Calculated properties

Q: What does DD-r2SCANH with spin-orbit coupling give for CsAuO₂ in I4₁/amd?
A: The calculated band gap is 5.14 eV.

Q: What does r2SCAN+rVV10 give for C15 RbBi₂?
A: The formation energy is -0.38 eV per atom.

Q: What does DFT (r2SCAN) give for BaTiO₃ in R3m (remark: without LO-TO splitting)?
A: The highest zone-center phonon frequency is 870 cm⁻¹.
When BaTiO3 (P4mm) is measured, the highest zone-centre phonon is 519 cm⁻¹ (polycrystal, Raman).

Q: What does DFT (r2SCAN) give for Mn3Co3Sb2 in R-3m?
A: The density is 7.85 g/cm³, the cohesive energy is 3.77 eV/atom and the states at Fermi level is 0.59 per eV per atom.

Q: What does DFT (r2SCAN) give for Zr2AsTe in P63/mmc?
A: The resistivity at 300 K of a square wire 8 nm wide in r2SCAN is 49.6 μΩ cm.

Q: What does DFT (r2SCAN) give for Ce3GeO8 in I-42m?
A: The largest coupling of a longitudinal thickness vibration is 2.1 %, the largest longitudinal piezoelectric strain coefficient is 13.7 pC/N, the largest longitudinal piezoelectric stress coefficient is 1.18 C/m², the largest transverse coefficient e31,f of a clamped film is 1.65 C/m², the largest longitudinal piezoelectric voltage coefficient is 46.3 mV m/N and the largest harvesting figure e31,f²/ε is 9.8 GPa.

Q: What does r2SCAN+rVV10, at 0 K, by one route give for Rb₄Au₃Se₃Br in P-6m2?
A: The spontaneous polarisation is 0.0 μC/cm².

Q: What does hybrid DFT (HSE06) give for SrSn₂S₃ in P-3m1?
A: The calculated band gap is 0.99 eV.

Task: estimate the HSE06@PBE result for ZnTe (+1.5% biaxial strain in the (001) plane).
Answer: calculated smallest direct gap 2.046 eV
When unstrained ZnTe (F-43m) is measured, the band gap is 2.3 eV (bulk).

Task: estimate the DFT (PBE) result for ZnGeN₂ in R-3m (-3.6% biaxial strain in the (0001) plane).
Answer: volume 9.4 Å³ per atom
Experiment gives unstrained ZnGeN2 (Pna21) a volume of 11.40 Å³/atom (diffraction).

Q: What does r2SCAN with independent particles and HSE06's gap, at long wavelengths give for cristobalite-type BPO₄ in I-4 (gap: HSE06, wavelength: 589, thickness: 500)?
A: The long-wave refractive index by independent particles is 1.58 and the long-wave birefringence by independent particles is 0.012.
Experimentally, it has a refractive index of 1.597 (high-cristobalite type, at 589 nm, mean index) and a size of the birefringence of 0.0056 (at 589 nm).

Q: What does r2SCAN+rVV10 give for TiPO₃F₃ in P2₁/m (no spin)?
A: The density is 2.70 g/cm³ and the cohesive energy is 5.51 eV/atom.